La2Ru3 (Cmce, No. 64) | r2SCAN | modulus of rigidity: 26.8 GPa | E-modulus: 73.9 GPa | Poisson's ratio ν: 0.38 | crystal density: 8.78 g cm⁻³ | bulk modulus −V(∂P/∂V): 101 GPa | universal anisotropy index A^U: 0.40
NbBr4 (C2/m), at 300 K | r2SCAN+rVV10 | frequency at 50% cumulative lattice thermal conductivity for 100 nm grains: 42 1/cm | frequency at 90% cumulative lattice thermal conductivity for 100 nm grains: 185 1/cm
LaB3O6 (P21/c) | r2SCAN | elastic stiffness C44: 91.5 GPa | elastic stiffness C55: 127 GPa | elastic stiffness C66: 88.6 GPa | elastic stiffness C15: 17.1 GPa | elastic stiffness C25: 3.5 GPa | elastic stiffness C35: -7.4 GPa
SiO0.21N1.19 glass | r2SCAN+rVV10 (remark: a learned potential made the glass) | κ_min (Cahill-Pohl, 300 K): 1.6 W/(m·K) | high-temperature k_min from the Cahill model: 2.3 W/(m·K) | longitudinal elastic wave speed: 9.66 km s⁻¹ | transverse sound velocity: 5.60 km s⁻¹
AsB2Mn5 (I4/mcm, No. 140) | r2SCAN | absolute value of the nuclear quadrupole coupling constant of arsenic: 44.5 MHz | maximum arsenic nuclear quadrupole resonance (NQR) frequency: 22.3 MHz
VNb2 (I4/mmm), on the lattice of VW2 | r2SCAN | mean NN distance: 2.656 Å | ⟨d⟩ from the Nb site to its 14 NNs: 2.870 Å
Ag4Sn2Sr3 (C2/m, No. 12) | r2SCAN | 4d-projected local density of states at the Fermi level per eV per strontium atom: 0.62 | 4d-projected local density of states at the Fermi level per eV per silver atom: 0.063 | 5s-projected local density of states at the Fermi level per eV per tin atom: 0.031 | 5p-projected local density of states at the Fermi level per eV per tin atom: 1.06
Sr3Ga3Ge2TaO14 (P321) | r2SCAN | EFG Vzz (Ta): -14.1 ×10²¹ V/m² | electric field gradient asymmetry η at the tantalum nucleus: 0.00 | absolute value of the nuclear quadrupole coupling constant of tantalum: 1078 MHz | maximum tantalum nuclear quadrupole resonance (NQR) frequency: 231 MHz
Ca6IrMg2 (Fm-3m, No. 225) | r2SCAN | density of states at the Fermi energy including spin-orbit interaction: 0.63 per eV per atom | cohesive energy Ec including the spin-orbit interaction: 2.59 eV/atom
La4O12Ti3 (R-3, No. 148) | r2SCAN | volume: 12.3 A^3/atom [measured: volume 12.33 Å³/atom (diffraction)]
BiCl6Li2Tl (R-3, No. 148) | SCAN0 | calculated Eg^dir: 5.152 eV
As4CdGeIn2 (I-42m, No. 121) | r2SCAN | compression modulus: 59 GPa
AgAs2MnO7 (P21/c, No. 14) | r2SCAN+U | formation energy from the elements: -1.40 eV/atom
ordered Ga0.2Al0.8P (I-4, No. 82), +0.8% (001) biaxial strain | PET-OMAD-S+D3(BJ) (machine-learned potential) | energy relative to the unstrained structure: 0.902 meV per atom | avg. in-plane stress (+ = tension): 0.919 GPa
Hf2PdPt5 (Pbam) | r2SCAN | absolute value of the nuclear quadrupole coupling constant of palladium: 101 MHz | maximum palladium nuclear quadrupole resonance (NQR) frequency: 30.2 MHz
Na2O6TeZr (R-3, No. 148) | PBEsol | compression modulus: 137 GPa
CrF6MnSb (C2/c, No. 15) | r2SCAN+U | formation energy relative to the convex hull: 306 meV per atom | crystal density: 3.88 g cm⁻³ | formation energy E_f calculated with spin–orbit coupling (SOC): -2.398 eV/atom
tetragonal P2Zn, at T = 300 K | r2SCAN | median MFP of heat-carrying phonons: 400 nm | median group velocity of heat-carrying phonons: 3.2 km s⁻¹ | median lifetime of the phonons responsible for heat conduction: 120 ps
O3V (C2/m, No. 12) | r2SCAN+rVV10 | formation energy relative to the convex hull: 48 meV per atom | energy of cohesion: 5.52 eV/atom | crystal density: 3.02 g cm⁻³
CsCu3Ge4S12Si3 (P-43n, No. 218) | r2SCAN+rVV10 | formation energy from the elements: -0.64 eV/atom
Ba2Zn3InGe4 (P-4m2) | r2SCAN | reflectivity at 450 nm: 58 % | reflectivity at 550 nm: 52 % | reflectivity at 633 nm: 52 % | reflectivity at 650 nm: 53 %
La2MgTe5Zn (Cmc21, No. 36), substitutional Al impurity at the Mg site (AlMg) | r2SCAN+rVV10 with HSE06 band edges (remark: further charges may be stable) | (0/1+) charge transition level above the VBM: 1.27 eV | (0/1+) charge transition level below the CBM: 0.10 eV
Al4N3P (P-43m, No. 215) | PET-OMAD-S (machine-learned potential) | minimum optical phonon frequency ω_min at the Γ point (imaginary modes negative): 211.6 1/cm | isotropic average of the lattice thermal conductivity tensor at room temperature: 63.90 W/(m·K) | Tr(κL)/3 at room temperature with zero isotopic mass variance: 63.91 W/(m·K)
CoIn2Ni2Pd (Cmmm, No. 65) | r2SCAN | volume: 17.1 A^3/atom